According to r²SCAN, the (001) surface plane of orthorhombic MgScRhO4 (Imma) (outermost layer a half-occupied layer of Mg, subsurface Rh2O4, from the bulk band edges) has a surface ionization energy of 3.95 eV.

According to r²SCAN, rhombohedral YSc2Au4In (R-3m) has an unscreened Drude plasma frequency ħω_p of 3.22 eV, a smallest principal Drude plasma energy ħω_p of 3.14 eV, a lowest-energy plasmon of 12.08 eV, a localized surface plasmon resonance quality factor −ε1/ε2 at 633 nm of 0.43, an absorptance averaged over the solar spectrum in the opaque limit of 39 % and a visible light transmission (VLT) through a 10 nm film of 31 %.

According to r²SCAN, hexagonal MgCuSn (P-62m) has an abs. cross section per particle volume (small sphere in water, 400–700 nm) of 9.9 μm²/μm³ and an abs. cross section per particle volume (small sphere in water, 700–1350 nm) of 3.4 μm²/μm³.

According to r²SCAN, monoclinic Ag2AuSb4 (C2/m) (-0.5% isotropic strain within the (001) plane) has a maximum first-shell bond length around gold of 2.919 Å and a strain perpendicular to the (001) plane of 0.679 %.

At the r²SCAN level, monoclinic RbAu(IO3)4 (C2) shows an εs of 8.4.

According to MACE-MPA-0 (machine-learned potential), monoclinic KScSiSe2S2 (P21) has a Hill shear modulus of 11.77 GPa, a VRH-averaged elastic modulus E of 30.14 GPa, a Poisson's ratio νH in the Hill approximation of 0.280, a longitudinal sound speed in the polycrystalline material of 3.547 km/s, a shear sound speed (polycrystalline) of 1.960 km/s and a ΘD (elastic) of 219.8 K.

According to GGA-PBEsol, Mg4ZnSe5 (R3m) has a ΘD (elastic) of 243.4 K.

At the r²SCAN+rVV10 level, FrGdS4 (P4/nbm) shows an energy offset ΔE to the next same-spin valence band of 0.66 eV.

According to r²SCAN, La2TiPt4Ge3 (P-4m2) has a Pt 5d PDOS per atom integrated over occupied states of 8.9, a platinum 5d band centre (filled states only, Fermi level at zero) of -3.94 eV, a Ge 4s PDOS per atom integrated over occupied states of 1.4, a germanium 4s band centre (filled states only, Fermi level at zero) of -9.32 eV, a Ge 4p PDOS per atom integrated over occupied states of 2.9 and a germanium 4p band centre (filled states only, Fermi level at zero) of -3.72 eV.

According to r²SCAN, β-NiZn (Pm-3m) has an average on-site plus induced spin moment μs per Ni of 0.18 μB.

At the r²SCAN+U level, Li6CoCl8 Suzuki phase shows a pressure derivative of the band gap of -40.0 meV/GPa, a computed ∂Eg/∂(ln V) of 1.24 eV, a computed direct band gap deformation potential ∂Eg,dir/∂ln V of 1.24 eV, a volume scaling exponent of the magnetic moment of 0.00 and a B of 30.9 GPa.

At the GGA-PBEsol level, GaAlBAs3 (P3m1) (at 5 GPa) shows a min. optical phonon freq. at Γ (imag. as negative) of 52.90 1/cm, an orientation-averaged phonon thermal conductivity at 300 K of 27.89 W/(m K), an in-plane (⊥ c) lattice thermal conductivity at 300 K of 31.79 W/(m K), a lattice thermal conductivity κL along c at 300 K of 20.10 W/(m K) and an average κL at 300 K (isotopically pure) of 28.34 W/(m K).

At the SevenNet-0 (machine-learned potential) level, tetragonal SrYNO (P4/mmm) shows a min. optical phonon freq. at Γ (imag. as negative) of -148.7 1/cm.

At the r²SCAN + spin-orbit coupling level, monoclinic Ag2HfF6 (C2/c) shows a r²SCAN energy gap with spin-orbit interaction of 2.55 eV.

According to HSE06+D3(BJ), trigonal VWS3Se (P3m1) (in the TaWS3Se lattice) has a net spin moment of 0.17 Bohr magnetons per atom.

At the r²SCAN level, tetragonal SrPt4Zn8 (I4/mmm) shows an enthalpy of formation of -0.53 eV atom⁻¹.

According to r²SCAN and HSE06, monoclinic MgMn2S4 (P2/m) has an electronic contribution to the dielectric constant of 9.48, an ionic dielectric constant of 23.8, a refractive index n of 3.08, a birefringence δ of 0.841, a R (below Eg) of 0.260 and an optical polarizability of 23.0 Å³ per formula unit.

At the r²SCAN level, monoclinic TlBa2ReN4 (P21/m) shows a Re 5d PDOS per atom integrated over occupied states of 4.5, a band center ε_5d − E_VBM of occupied Re states of -3.98 eV, a N 2p PDOS per atom integrated over occupied states of 4.2 and a band center ε_2p − E_VBM of occupied N states of -2.06 eV.

At the r²SCAN with HSE06 band edges level, a native Ge interstitial (Ge_i) in BGO (Bi4Ge3O12) shows a transition level ε(4+/2+) measured from the VBM of 1.93 eV, a transition level ε(4+/2+) measured down from the CBM of 3.02 eV, a transition level ε(2+/0) measured from the VBM of 2.80 eV, a transition level ε(2+/0) measured down from the CBM of 2.16 eV, a transition level ε(0/2−) measured from the VBM of 3.65 eV and a transition level ε(0/2−) measured down from the CBM of 1.30 eV.

At the r²SCAN+U+rVV10 level, K2NaVI6 (R-3) shows a V atomic magnetic moment μ(V) of 2.01 μB.

At the r²SCAN level, cubic Na10SrSn12 (I-43m) shows a volume per atom of 31.0 Å³ per atom. Measurements on it find a volume of 30.69 Å³/atom (293 K, diffraction).

According to r²SCAN, Sr3Al3Ge2 (Cmcm) has a shear modulus of elasticity of 32.8 GPa, a Young's modulus of 79.0 GPa, a ν of 0.21, a crystallographic density Dx of 3.72 g cm⁻³, a B of 44.4 GPa and a universal anisotropy index A^U of 0.14.

At the r²SCAN level, double perovskite Ba2InTaO6 shows a Ba 5p PDOS per atom integrated over occupied states of 5.9, a band center ε_5p − E_VBM of occupied Ba states of -10.43 eV, an In 5s PDOS per atom integrated over occupied states of 0.5, a band center ε_5s − E_VBM of occupied In states of -5.34 eV, an In 5p PDOS per atom integrated over occupied states of 0.8 and a band center ε_5p − E_VBM of occupied In states of -3.37 eV.

According to r²SCAN, orthorhombic IrAsSe (Pca21) (T = 300 K) has a frequency below which phonons contribute 50% of κL of 73 1/cm and a frequency below which phonons contribute 90% of κL of 140 1/cm.

At the r²SCAN+U+rVV10 level, monoclinic Cu5MgCl12 (C2/m) shows an electric field gradient Vzz at Mg of 2.07 ×10²¹ V/m², a (Vxx − Vyy)/Vzz at the Mg site of 0.13, an abs(CQ) for Mg of 9.98 MHz and a highest nuclear quadrupole resonance frequency of magnesium of 2.98 MHz.

According to r²SCAN, monoclinic Ge2Ta2O8(SO4) (Cc) has an electronic contribution to the dielectric constant of 3.06, an ionic dielectric constant of 6.62, a refractive index n of 1.75, a birefringence δ of 0.042, a R (below Eg) of 0.074 and an optical polarizability of 25.7 Å³ per formula unit.

At the r²SCAN level, trigonal RaSr2O3 (P-3m1) shows a net spin moment of 0.00 Bohr magnetons per atom.

At the BLYP level, tetragonal SrIr2In2 (I4/mmm) shows an enthalpy of formation of -0.41 eV atom⁻¹.

According to r²SCAN + spin-orbit coupling, triclinic C18H14O2S2 (P-1) has a r²SCAN energy gap with spin-orbit interaction of 0.88 eV.

According to rev-vdW-DF2, rhombohedral CsAg2RhF6 (R-3) (uniaxial strain ∥ [11-20]: +0.8%) has a volume per atom of 17.9 Å³ per atom.

According to r²SCAN + spin-orbit coupling, triclinic Ba4Ti11O26 (P1) has a hole-band spin splitting of 3 meV and a conduction-band spin splitting of 0.00 meV.

According to DD-RSH-CAM, a N dopant on a Se site (NSe) in hexagonal La3CuSiSe7 (P63) (Wyck. 6c, x/a = 0.11, y/b = 0.58, z/c = 0.73) (remark: further charges may be stable) has a transition level ε(+/0) measured from the VBM of 0.35 eV, a transition level ε(+/0) measured down from the CBM of 2.12 eV, a transition level ε(0/−) measured from the VBM of 0.88 eV and a transition level ε(0/−) measured down from the CBM of 1.60 eV.